DFT results

Sn6SiO8 [F-43m] by r2SCANh => calculated electronic band gap 2.28 eV
MgNi2O3 [P-3m1] by GW (G0W0 from r2SCAN) => calculated electronic band gap 4.42 eV
PdCuSbO [P4/nmm] by DFT-HSE06 => calculated electronic band gap 0.00 eV
SiAs4Se8 [F-43m] by G0W0 with spin-orbit coupling => calculated electronic band gap 1.06 eV
Pt3Au2Cu [P-3m1], uniaxially strained by -0.5% along [1-100] by MN15-L => calculated electronic band gap 0.00 eV
Mg2Cu2Au3 [Cmmm] by DFT-r2SCAN => calculated electronic band gap 0.00 eV
ilmenite-type LN, shear strain of +1.5% between the [1-100] and [11-20] directions by DFT-HSE06 => calculated electronic band gap 5.56 eV [experiment: unstrained LiNbO3 (ferroelectric, congruent, R3c): optical gap 3.94 eV (UV-VIS absorption)]
NaAlTeS [C2/c] by evGW0 => calculated electronic band gap 4.04 eV
HfIr3 [Pm-3m], shear strain of +0.75% between the [001] and [110] directions by HISS => calculated electronic band gap 0.00 eV
TiNbMo4Ru2 [R-3m] by DFT-HSE06 => calculated electronic band gap 0.00 eV
Ti3W4, (0001)-oriented film, ~13 Å thick ({111} of the parent cubic lattice), outermost W replaced by Ta by DFT-PBEsol => calculated electronic band gap 0.00 eV
Li4GdBiO6 [C2] by DFT-HSE06 => calculated electronic band gap 3.27 eV
D022 tantalum trialuminide, +2% (001) biaxial strain by DFT-PBEsol => calculated electronic band gap 0.00 eV [experiment: unstrained TaAl3 (I4/mmm): band gap 0 eV (metallic, no gap)]
Mg2Cu [P63/mmc] by AM05 => calculated electronic band gap 0.00 eV [experiment: Mg2Cu (Fddd): band gap 0 eV (metallic, no gap)]
Hg2SeTe [Pmn2_1], in the Cd2SeTe lattice by DFT-HSE06 => calculated electronic band gap 0.00 eV
beta-silver metavanadate [Cm] by GW (G0W0 from r2SCAN) => calculated electronic band gap 2.75 eV
C4H5NO3 [P2_12_12_1] by r2SCAN+rVV10 => calculated electronic band gap 4.62 eV
GeO2 [C2/c] by B3LYP => calculated electronic band gap 5.19 eV [experiment: GeO2 (rutile, P42/mnm): band gap 4.68 eV (10 K, optical absorption)]
silicon monoselenide (SiSe) [C2/m] by DFT-HSE06 => calculated electronic band gap 0.32 eV
Ag2Mg3Br8 [C2/m] by DFT-HSE06 => calculated electronic band gap 4.18 eV
RuGa3 [P42/mnm] by DFT-HSE06 => calculated electronic band gap 0.80 eV
YMgScZrO6 [R3] by DFT-HSE06 => calculated electronic band gap 6.36 eV
PbSb2SnO6 [R3] by DFT-HSE06 => calculated electronic band gap 3.24 eV
Mo3Al2C [P4_132] by DFT-r2SCAN => calculated electronic band gap 0.00 eV [experiment: band gap 0 eV (a metal, no gap)]